DFT results

crystal & symmetry & case & method & remark & result & measured \\
\hline
ramsdellite TiO2 & Pnma & - & r2SCAN & - & cell volume per atom 11.4 A^3/atom & volume 11.43 Å³/atom (diffraction) \\
CaHfO$_7$Si$_2$ & C2, no. 5 & - & r2SCAN & - & V$_{zz}$ at the Ca nucleus 5.77 ×10²¹ V/m²; Ca-site field-gradient asymmetry parameter 0.47; abs(C$_Q$) for Ca 5.69 MHz; position of the highest-frequency peak in the calcium NQR spectrum 1.19 MHz; V$_{zz}$ at the Hf nucleus 14.1 ×10²¹ V/m²; Hf-site field-gradient asymmetry parameter 0.98 & - \\
C$_{12}$H$_{16}$CdK$_2$N$_{12}$O$_{16}$ & C2/m, no. 12 & - & r2SCAN + spin-orbit coupling & - & valence-band spin-splitting energy 0.00 meV; VB spin-splitting coefficient α 0.00 eV Å; conduction-band spin splitting Δ$_c$ 0.00 meV; spin-splitting coefficient α for conduction electrons 0.00 eV Å & - \\
Al$_3$CoHf$_2$ & P6$_3$/mmc, no. 194 & - & r2SCAN & - & maximum magnetic moment on an individual atom 1.20 Bohr magnetons; magnetization 0.21 T; magnitude of the spin polarisation of the Fermi-level density of states 68 %; energy by which FM order is favored over the best competing order 43 meV per magnetic atom & - \\
CoCu$_2$O$_5$Si & C2/m, no. 12 & - & r2SCAN+U & - & largest magnetic moment from the spin density integrated over an atomic sphere 2.60 Bohr magnetons & - \\
amorphous Si$_{0.62}$H$_{0.24}$N$_{0.07}$O$_{0.07}$ (2.322 g/cc) & - & - & r2SCAN+rVV10 & a learned potential made the glass & mean Born charge of H -0.56 e; mean Born charge of N -3.04 e; mean Born charge of O -2.47 e; mean Born charge of Si 0.86 e & - \\
PtY & Cmcm, no. 63 & - & r2SCAN & - & current spin polarization P (majority minus minority) 0.00 %; lowest intraband plasma frequency over all polarization directions 3.84 eV; free-carrier plasma frequency along the direction where it is highest 5.95 eV; ρλ product 11.7 10⁻¹⁶ Ω m²; ρλ along the best axis 8.7 10⁻¹⁶ Ω m²; worst-axis ρλ product 20.5 10⁻¹⁶ Ω m² & - \\
Cr2NiIr8 & C2/m & - & r2SCAN & - & formation energy -0.11 eV atom⁻¹ & - \\
α-quartz silica & - & pair made of substitutional N on the O site and a Na interstitial & PBE0 & - & charge-state transition level (+1/0) referenced to the VBM 2.95 eV & - \\
ClF$_{35}$HP$_7$ & Amm2, no. 38 & - & r2SCAN+rVV10 & - & modulus of rigidity (G) 4 GPa; Young's modulus E 11 GPa & - \\
Ga$_6$GeSe$_9$Sn$_2$ & P31m, no. 157 & - & r2SCAN+rVV10 & - & cell volume per atom 26.5 A^3/atom & - \\
Ba$_2$O$_{16}$Zr$_7$ & R-3, no. 148 & Zr interstitial & DD-RSH-CAM & further charges may be stable & charge-state transition level (+4/+3) referenced to the VBM 4.50 eV; charge-state transition level (+4/+3) under the CBM 2.00 eV; charge-state transition level (+3/+2) referenced to the VBM 5.17 eV; charge-state transition level (+3/+2) under the CBM 1.32 eV; charge-state transition level (+2/+1) referenced to the VBM 5.20 eV; charge-state transition level (+2/+1) under the CBM 1.29 eV & - \\